Computed values

Y3FeAlS7 in P63 by r²SCAN -> T_MF 306 K, paramagnetic Curie temperature θ_p -311 K, largest spin-wave velocity 19 km/s
trigonal CaMn2As2 in P-3m1, +2% isotropic strain within the (0001) plane by r²SCAN (remark: not the ground state) -> frequency of the lowest Γ-point optical mode (negative values denote imaginary frequencies) 90.13 1/cm
Zr7Se12 in P-31m by rev-vdW-DF2 -> magnetization M 0.0 μ_B/atom
In (101)/orthorhombic perovskite-structured LaScO3 (001) interface by r2SCAN+rVV10 (remark: this method failed a lab check: a work of adhesion's change between two substrates) -> separation work 0.73 J m-2, work of adhesion (limited to the metal's work of cohesion) 0.73 J m-2, θ_c 66 °
tetragonal CuGa3As2Se2 in P-4m2, Si at the Ga position (SiGa), 1d position, fractional coordinates 0, 0, 0.5 by r2SCAN with HSE06 band edges -> E(+/0) - E_VBM 0.96 eV, donor ionization energy (+/0) 0.01 eV
tetragonal AgMg2GaS4 in I-42m, Mn at the Mg position (MnMg) by r2SCAN with HSE06 band edges -> donor ionization energy (+/0) 2.80 eV
monoclinic K2NaScBr6 in P21/c by r2SCAN + spin-orbit coupling -> spin splitting ΔE_VB 0.00 meV, linear spin-splitting coefficient for holes 0.00 eV Å, conduction band spin-splitting energy 0.00 meV, conduction-band spin-splitting coefficient α 0.00 eV Å
TiPd2Zn in I4/mmm by r²SCAN -> reflectance at 450 nm 46 %, reflectance at 550 nm 53 %, reflectance at 633 nm 54 %, reflectance at 650 nm 55 %
rhombohedral Mg4VO5 in R-3m, temperature: 300 by Boltzmann equation in PET-OMat, on a structure that the potential relaxed and DFT didn't (remark: without scattering by spins) -> b-axis lattice thermal conductivity at 300 K (machine-learned interatomic potential, phonon BTE) 22.77 W/m-K, lattice thermal conductivity along the c axis at 300 K (BTE, MLIP) 15.47 W/m-K
orthorhombic MnCo2Sn3 in Cmmm by r²SCAN -> logarithmic derivative of the magnetic moment with respect to volume 2.01, modulus of hydrostatic compression 97.8 GPa
tetragonal NaInTe2 in I-42d by a fit to the RPA's screening (on r2SCAN's bands) -> range-separation parameter of the model dielectric function 1.06 Å⁻¹
monoclinic Rb2SrV3F12 in C2/m by r2SCAN+U -> m_e* (DOS) 7.0 m_0, effective DOS N_c (T = 300 K) 4.6e+20 per cm³, splitting between the lowest CB and the next like-spin CB 0.00 eV, energy distance to the bottom of the conduction band of opposite spin 1.79 eV, hole eff. mass 7.6 m_0, hole density-of-states effective mass 5.8 m_0
tetragonal Al in I4/mmm, (110) slab, d_slab = 22.0 Å by GGA-PBEsol (remark: doubtful: the k-mesh, or the interpolation on it, may be too coarse) -> ⟨d_NN⟩ 2.820 Å, min. internuclear distance 2.802 Å
BaPtAuSb2 in P21/m by r2SCAN+rVV10 -> imaginary part of the interband dielectric function at 3 eV 11, imaginary part of the interband dielectric function at 5 eV 7.4
LiNbO3-type MgTiO3 in R3c by r²SCAN -> volume 10 Å³/atom [experiment: MgTiO3 (R-3): volume = 10.25 Å³/atom (diffraction)]
monoclinic KGd(CO3)2 in C2/c by r²SCAN -> m_e* (DOS) 43 m_0, effective DOS N_c (T = 300 K) 7.1e+21 per cm³, splitting between the lowest CB and the next like-spin CB 0.01 eV, hole eff. mass 4.0 m_0, hole density-of-states effective mass 5.5 m_0, N_v at 300 K 3.2e+20 per cm³